Simulation summary

At the r2SCAN meta-GGA level, Rb2ScF5 [C2/m] shows a calculated smallest valence-to-conduction band separation at the same k-point of 7.47 eV.

At the CAM-B3LYP level, NiO [Fm-3m] (on the r2SCAN+U structure) shows a calculated band gap of 7.7 eV. In the lab, it shows a band gap of 4.3 eV (rocksalt (cubic)).

At the r2SCAN meta-GGA level, VPt8 [I4/mmm] shows an average partial charge on vanadium by Bader partitioning of 1.50 e and an average partial charge on platinum by Bader partitioning of -0.19 e.

According to DFT-LDA, Ti6Zn2C [P-62m] has a mean atomic volume of 14 Å³/atom.

According to r2SCAN with HSE06 band edges, a Ta_{Si} center in Sr3Ta6Si4O26 [P-62m] (remark: further charges may be stable) has a zero-phonon line energy E_ZPL for capture of a hole by the defect with charge 0 of 4.50 eV, a reorganisation energy λ for hole capture by a centre of charge 0 of 1.77 eV, an avg. phonon energy (h⁺ capture at q = 0) of 61 meV, a lower limit of the Huang-Rhys parameter for hole capture at q = 0 of 29.0, a classical hole capture barrier from the configuration coordinate diagram (initial charge 0) of 1.06 eV and a photoluminescence peak energy for radiative recombination of a valence-band hole with the defect in charge state 0 of 2.73 eV.

According to TASK, Mg2PbHg4S7 [R3m] has a hole eff. mass (directional harmonic avg.) of 0.384 mₑ.

At the r2SCAN meta-GGA level, MgPdAu2 [I-4m2] shows an ε2 at 0.5 eV excluding the intraband (Drude) term of 11, an ε2 at 0.75 eV excluding the intraband (Drude) term of 15, an ε2 at 1 eV excluding the intraband (Drude) term of 24, an ε2 at 1.25 eV excluding the intraband (Drude) term of 31, an ε2 at 1.5 eV excluding the intraband (Drude) term of 18 and an ε2 at 2 eV excluding the intraband (Drude) term of 13.

At the AM05 level, EuTiO3 [Pm-3m] (remark: in its own antiferromagnetic order) shows a magnetic moment per atom of 0.0 μB/atom. Experiment gives EuTiO3 (I4/mcm) a saturation moment per atom of 1.386 μB (powder, in a saturating field, 1.3 K, saturation magnetisation above 1.4 T).

According to r2SCAN+U, BiMnVO5 [P-1] has a magnetic moment per atom of 0.0 μB/atom.

At the r2SCAN meta-GGA level, MgPd4Au4 [I4/mmm] shows a shear modulus of elasticity of 47.2 GPa, an elastic modulus (E) of 129 GPa, a Poisson's ratio of 0.36, a density of 14.2 g/cm3, a bulk modulus of elasticity of 156 GPa and a Ranganathan–Ostoja-Starzewski anisotropy index of 0.66.

At the DFT (PBEsol) level, La2CuSi [Pmm2] shows a wavenumber of the lowest-lying optical phonon at the Brillouin zone centre (negative if imaginary) of 48.92 cm^-1.

According to r2SCAN meta-GGA, CuAsO2 [C2] has a strongest IR peak position of 631 cm^-1, an absolute infrared intensity of the most intense band of 582 km/mol, a sum of infrared (IR) band intensities of 2372 km/mol and a wavenumber of the highest-lying longitudinal polar phonon of 807 cm^-1.

At the r2SCAN with spin–orbit coupling level, holes in SrNb8O14 [Pbam] (remark: The undoped crystal's own electrons and holes change the coefficient by 10 μV/K or more up to 10¹⁸ per cm³ at 300 K, up to 10²⁰ at 600 K and up to 10²¹ at 900 K, and the second set's often at heavier doping and lower temperature too. Those values, of which some even have their sign reversed, hang on the gap, and on giving electrons and holes the same relaxation time. r2SCAN usually makes a gap too narrow. HSE06 gives these bands a gap of 0.92 eV) shows a Seebeck coefficient at 600 K and a carrier concentration of 1e+18 cm⁻³ of -254 μV/K, a Seebeck coefficient at 600 K and a carrier concentration of 1e+19 cm⁻³ of -151 μV/K, a Seebeck coefficient at 600 K and a carrier concentration of 1e+20 cm⁻³ of 314 μV/K and a Seebeck coefficient at 600 K and a carrier concentration of 1e+21 cm⁻³ of 180 μV/K.

At the r2SCAN with spin–orbit coupling level, electrons in PbO [Pnma] shows a Seebeck coefficient at room temperature and a carrier concentration of 1e+18 cm⁻³ of -443 μV/K, a Seebeck coefficient at room temperature and a carrier concentration of 1e+19 cm⁻³ of -254 μV/K, a Seebeck coefficient at room temperature and a carrier concentration of 1e+20 cm⁻³ of -108 μV/K and a Seebeck coefficient at room temperature and a carrier concentration of 1e+21 cm⁻³ of -27 μV/K.

At the r2SCAN meta-GGA level, LiSCN [Pnma] shows an average partial charge on lithium by Bader partitioning of 0.91 e, an average partial charge on carbon by Bader partitioning of 0.53 e, an average partial charge on nitrogen by Bader partitioning of -1.56 e and an average partial charge on sulfur by Bader partitioning of 0.12 e.

At the r2SCAN meta-GGA level, HfPdNiCu [Pmmm] shows a mean atomic volume of 14 Å³/atom.

At the r2SCAN meta-GGA level, Pt3Zn2 [P4/mmm] shows a calculated electronic band gap Eg with SOC included of 0.00 eV.

According to r2SCAN+rVV10, Rb4PoO [Cmcm] has a per-atom electron population of the occupied Rb(4p) states of 6.0, a Rb 4p-band center vs. VBM (occupied states) of -11.43 eV, a per-atom electron population of the occupied Po(6p) states of 5.3, a Po 6p-band center vs. VBM (occupied states) of -1.21 eV, a per-atom electron population of the occupied O(2p) states of 5.4 and an O 2p-band center vs. VBM (occupied states) of -0.34 eV.

According to r2SCAN with spin–orbit coupling, Na2Re3S6 [C2/c] has a r2SCAN Eg w/ SOC of 1.65 eV.

According to r2SCAN with HSE06 band edges, interstitial P in MgSnP2 [I-42d] (in the growth that favours it most) (remark: further charges may be stable) has a charge-state +3 formation energy (EF at the VB maximum) of 1.29 eV, a charge-state +2 formation energy (EF at the VB maximum) of 1.51 eV, a charge-state +1 formation energy (EF at the VB maximum) of 1.63 eV, a charge-state 0 formation energy (EF at the VB maximum) of 2.38 eV and a charge-state -1 formation energy (EF at the VB maximum) of 3.72 eV.

According to r2SCAN meta-GGA, Hf4Ni2Al5 [P2/m] has a ħω_p of 3.40 eV, an rms Fermi velocity ⟨v_F²⟩^(1/2) of 4.42 ×10⁵ m/s, a resistivity–mean free path product (ρλ) of 19.8 ×10⁻¹⁶ Ω m², a smallest intraband plasma frequency of 2.71 eV, a maximum plasma frequency of 4.21 eV and a resistivity scaling figure of merit ρλ for the best axis of 13.7 ×10⁻¹⁶ Ω m².

At the r2SCAN meta-GGA level, Mg3CdZn2O6 [C222] shows a lattice constant a of 4.670 Å, a b-axis length of 13.88 Å and a unit-cell parameter c of 4.618 Å.

According to r2SCAN+U shifted to the HSE06 gap, CaCoP2O7 [P21/c] has a static refractive index n(0) of 1.66, an optical dielectric constant of 2.76, a 589 nm refractive index of 1.68, an optical birefringence (λ → ∞) of 0.012, an optical anisotropy Δn (589 nm) of 0.013 and a reciprocal dispersive power of 67.

According to r2SCAN meta-GGA, BaRhAuP [P4/nmm] has an ε2 at 3 eV excluding the intraband (Drude) term of 7.0 and an ε2 at 5 eV excluding the intraband (Drude) term of 5.3.

At the DFT (PBEsol) level, Mg2Co6C [Fm-3m] shows a mean atomic volume of 11 Å³/atom.

At the r2SCAN+rVV10 level, the Ir(001)–Pt2Si(101) interface shows a work of separation of 3.72 J/m^2, a metal–substrate work of adhesion Wa (not exceeding 2σ_metal) of 3.72 J/m^2, a wetting angle of 87 deg and an equilibrium interface separation deq of 1.61 Å.

At the r2SCAN meta-GGA level, ScInGe [Cmcm] shows an E_form of -0.5 eV per atom.

According to r2SCAN meta-GGA, Ni8SbP2 [C2/m] has a per-atom electron population of the occupied P(3p) states of 3.8 and an occupied P 3p band center relative to the Fermi level of -5.98 eV.

At the r2SCAN+rVV10 with HSE06 band edges level, a Sb2Te3/In2Se3-down van der Waals heterostructure shows a conduction band discontinuity ΔEc (positive if higher in the top layer) of -0.599 eV.

At the DFT (PBEsol) level, tetragonal YSi2 shows an electronic DOS in a window of about ±0.4 eV centered on the Fermi energy of 0.417 states/eV per atom.

According to HSE06 hybrid DFT, CoPSe [P21/c] has a mean atomic volume of 15 Å³/atom.

According to HSE06 hybrid DFT, MgMn4S8 [F-43m] has a calculated band gap in one spin channel of 2.51 eV.